Ti0.25Re0.75 (space group P63/mmc), randomly substituted solid solution by r2SCAN meta-GGA (remark: The cell didn't keep the structure that is given, since the atoms of one kind of site moved 0.42 Å together, its atoms lie 0.39 Å (rms) from their sites and it was strained by 11%, so its values are those of a distorted form) => mixing energy -192.6 meV/atom, interaction parameter -1.027 eV per shared site, density 16.91 g/cm³, volume above Vegard's law -0.9 %
Ti10Sn6Si (titanium tin silicide) (space group P-31m) by r2SCAN meta-GGA => formation energy -0.48 eV per atom
intermetallic MgNi2Sn (space group Fm-3m) by r2SCAN+rVV10 => volume 14.1 Å³ per atom [observed: volume 14.17 Å³/atom (diffraction)]
SrMn3(CO3)4 (space group R32) by HSE06 hybrid DFT => electronic permittivity 2.86, refractive index 1.69, birefringence 0.188, reflectance below the gap 0.066, electronic polarisability 20.9 Å³ per formula unit
W3Mo2S5Se5 (space group Cm), freestanding sheet, 1 layer by r2SCAN+D3(BJ)-ATM => cleavage energy 0.32 J/m²
Ag2MnF8 (space group P-3m1) by HSE06 hybrid DFT => calculated band gap 2.45 eV
Mg2AgAlTe4 (magnesium silver aluminum telluride) (space group I-42m) by BEEF-vdW => hole mass (harmonic mean over directions) 0.434 m_e, shear modulus (Hill average) 13.40 GPa, Young's modulus (Hill average) 35.73 GPa, elastic constant C11 47.31 GPa, elastic constant C12 29.65 GPa
intermetallic NbIrZn2 (space group Pmmn) by r2SCAN meta-GGA => plasma frequency 3.29 eV, rms Fermi velocity 5.09 ×10⁵ m/s, resistivity times mean free path 24.2 ×10⁻¹⁶ Ω m², lowest plasma frequency 2.94 eV, highest plasma frequency 3.74 eV, resistivity times mean free path along best axis 18.5 ×10⁻¹⁶ Ω m²
Ca4BiSbI2 (space group P2/m) by r2SCAN+rVV10 shifted to the HSE06 gap => refractive index at long wavelengths 2.56, electronic permittivity 6.54, refractive index at 589 nm 3.12, birefringence at long wavelengths 0.057, birefringence at 589 nm 0.384, onset of direct absorption at 1 per μm 2.10 eV
Ga4SnSb2Se (space group I-42m), (001) surface, terminated by a half-occupied layer of Ga, with 2 Sb beneath, from the bulk band edges by r2SCAN+rVV10 => surface ionization energy 4.51 eV
NiSnP (nickel tin phosphide) (space group P21/c) by r2SCAN meta-GGA => field gradient Vzz (P) 5.37 ×10²¹ V/m², field gradient's asymmetry (P) 0.71
intermetallic NbZnGa (space group P4/nmm) by optB88-vdW (remark: doubtful: it includes the strain energy of another functional's geometry) => formation energy -0.18 eV per atom
CsBrCl (space group I4/mmm) by r2SCAN+rVV10 shifted to the HSE06 gap => refractive index at long wavelengths 1.93, electronic permittivity 3.71, refractive index at 589 nm 2.10, birefringence at long wavelengths 0.878, birefringence at 589 nm 1.243, onset of direct absorption at 1 per μm 3.30 eV
Ba12Pt5P (barium platinum phosphide) (space group C2/m) by r2SCAN+rVV10 => states at the Fermi level 0.64 per eV per atom
BaAlRhO4 (space group P3) by r2SCAN meta-GGA => density 4.93 g/cm³, energy above competing phases 125 meV/atom, cohesive energy 5.53 eV/atom, states at Fermi level 0.26 per eV per atom
titanite-type CaSi2O5 by RPBE => formation energy -2.63 eV per atom [observed: CaSi2O5 (P-1): formation enthalpy -2483 kJ/mol (by high-temperature oxide melt calorimetry)]
Y3Pd2Si3 (yttrium palladium silicide) (space group Cmcm), holes by r2SCAN + SOC (remark: The undoped crystal's own electrons and holes change the coefficient by 10 μV/K or more up to 10²¹ per cm³ at 300 K, up to 10²¹ at 600 K and up to 10²¹ at 900 K, and the second set's often at heavier doping and lower temperature too. Those values hang on the overlap, and on giving electrons and holes the same relaxation time. HSE06 gives these bands no gap) => highest power factor over relaxation time (600 K) 1.4 ×10¹⁰ W/(m K² s)
Sr2NbN3 (strontium niobium nitride) (space group C2/c), C at the N position (C(N)), site 4e at 0 0.59 0.25, in the growth that favours it most by r2SCAN with HSE06 band edges => formation energy with Fermi level at valence band top (charge 0) 1.91 eV, formation energy with Fermi level at valence band top (charge -1) 2.82 eV
ZnSnSe2 (space group P3m1) by r2SCAN+rVV10 => net magnetic moment 0.00 μB per atom
Ca2N2Se (space group P-1) by r2SCAN meta-GGA => shear modulus 32.8 GPa, Young's modulus 83.1 GPa, Poisson ratio 0.27, density 3.35 g/cm³, hydrostatic bulk modulus 58.1 GPa, universal anisotropy index 1.1
Ag3PdSc3O8 (silver palladium scandium oxide) (space group C2/m) by r2SCAN meta-GGA => rms displacement at 298 K (Sc, a) 0.071 Å, rms displacement at 298 K (Sc, b) 0.069 Å, rms displacement at 298 K (Sc, c) 0.103 Å, rms displacement at 298 K (O, a) 0.084 Å, rms displacement at 298 K (O, b) 0.081 Å, rms displacement at 298 K (O, c) 0.094 Å
potassium tetrafluoroferrate(III) (space group Cmcm) by r2SCAN+U => mean spins with what they induce (Fe) 5 μB
Al(SeH)Se (space group Pca21) by r2SCAN meta-GGA => density 3.37 g/cm³, energy above competing phases 15 meV/atom, cohesive energy 3.37 eV/atom
Cu4In2Al2S6TeSe (space group P1), at 2 GPa by r2SCAN meta-GGA => mean electron effective mass 0.19 electron masses